{"formula": "C6H12ClCuNO5", "sg": "Cc", "xc": "r2SCAN+rVV10", "volume [Å^3/atom]": 8}
{"formula": "Cs3Tl3CdCl8", "sg": "No. 166", "xc": "r2SCAN+rVV10", "formation energy from the elements [eV per atom]": -1.7}
{"formula": "Fm-3m Ni(111) on Fd-3m C(111)", "xc": "r2SCAN+rVV10", "shortest interatomic distance across the interface [Å]": 1.93}
{"formula": "TiCoAs", "sg": "No. 62", "xc": "r2SCAN + SOC", "remark": "The undoped crystal's own electrons and holes change the coefficient by 10 μV/K or more up to 10²¹ per cm³ at 300 K, up to 10²¹ at 600 K and up to 10²¹ at 900 K, and the second set's often at heavier doping and lower temperature too. Those values, of which some even have their sign reversed, hang on the overlap, and on giving electrons and holes the same relaxation time. r2SCAN can close a real gap. HSE06 gives these bands no gap", "equilibrium electron-hole pair density of the undoped crystal at 300 K [cm^-3]": 2.6e+20, "equilibrium electron-hole pair density of the undoped crystal at 600 K [cm^-3]": 5.6e+20, "equilibrium electron-hole pair density of the undoped crystal at 900 K [cm^-3]": 1e+21}
{"formula": "EuZr4(PO4)6", "sg": "R-3", "case": "151Eu Mössbauer spectrum", "xc": "r2SCAN meta-GGA", "isomer shift at Eu nuclei (EuF3 standard) [mm/s]": -15.5, "europium nuclear quadrupole coupling e²Qq [mm/s]": -31.77, "electric field gradient Vzz at Eu [×10²¹ V/m²]": -25.3, "Eu quadrupolar asymmetry parameter ηQ": 0.00}
{"formula": "ScAu5", "sg": "No. 65", "xc": "r2SCAN meta-GGA", "L* value": 75, "a* (CIELAB colour)": 11, "colour coordinate b*": 6, "CIELAB chroma C*": 13}
{"formula": "α′-NaV2O5", "xc": "DFT (PBE)", "theoretical band gap Eg [eV]": 0.7, "expt.": "optical gap = 0.9 eV (single crystal, 300 K, ellipsometry)"}
{"formula": "SrPd4As3", "sg": "No. 123", "xc": "r2SCAN meta-GGA", "unscreened free-electron (Drude) plasma energy [eV]": 4.70, "lowest principal unscreened plasma frequency [eV]": 4.36, "lowest plasmon frequency [eV]": 14.12, "localized surface plasmon resonance quality factor −ε1/ε2 at 633 nm": 0.04, "percentage of solar radiation absorbed by an opaque slab [%]": 44, "luminous transmittance of a 10 nm thick film [%]": 36}
{"formula": "TiZnGaAl", "sg": "No. 47", "xc": "r2SCAN meta-GGA", "average interband contribution to Im(ε) in the 800–2500 nm range": 13}
{"formula": "BiInS2", "sg": "P3m1", "xc": "r2SCAN+rVV10", "E above hull [meV atom⁻¹]": 215, "E_coh [eV per atom]": 3.20, "mass per unit volume [g/cm³]": 5.48, "E_form (SOC) [eV per atom]": -0.286}
{"formula": "C5H10Br2O2", "sg": "P21/c", "xc": "r2SCAN+rVV10", "E above hull [meV atom⁻¹]": 150, "E_coh [eV per atom]": 4.07, "mass per unit volume [g/cm³]": 2.23}
{"formula": "TiVF6", "sg": "No. 148", "case": "evaluated at temperature T = 300 K", "xc": "r2SCAN+U", "median free path of the heat carriers [nm]": 8.9, "median group velocity of heat-carrying phonons [km/s]": 2.9, "median τ of heat-carrying phonons [ps]": 3.3}
{"formula": "CdHgZn3Te5", "sg": "No. 160", "xc": "Stillinger-Weber (force field)", "elastic tensor component C44 [GPa]": 15.98, "Poisson's ratio from the Hill-averaged bulk and shear moduli": 0.326, "polycrystalline longitudinal sound velocity [km/s]": 3.461, "shear sound speed (polycrystalline) [km/s]": 1.758, "Debye characteristic temperature from elastic data [K]": 187.9}
{"formula": "FrHgCmSe3", "sg": "No. 63", "xc": "r2SCAN+rVV10", "electric field gradient Vzz at Fr [×10²¹ V/m²]": 13.0, "Fr quadrupolar asymmetry parameter ηQ": 0.07}
{"formula": "LuAs2P", "sg": "No. 6", "xc": "DFT (PBEsol)", "volume [Å^3/atom]": 19}
{"formula": "TaAu3", "sg": "No. 123", "xc": "r2SCAN meta-GGA", "real part of the dielectric function at 633 nm": -9.2, "Im(ε) at 633 nm": 16}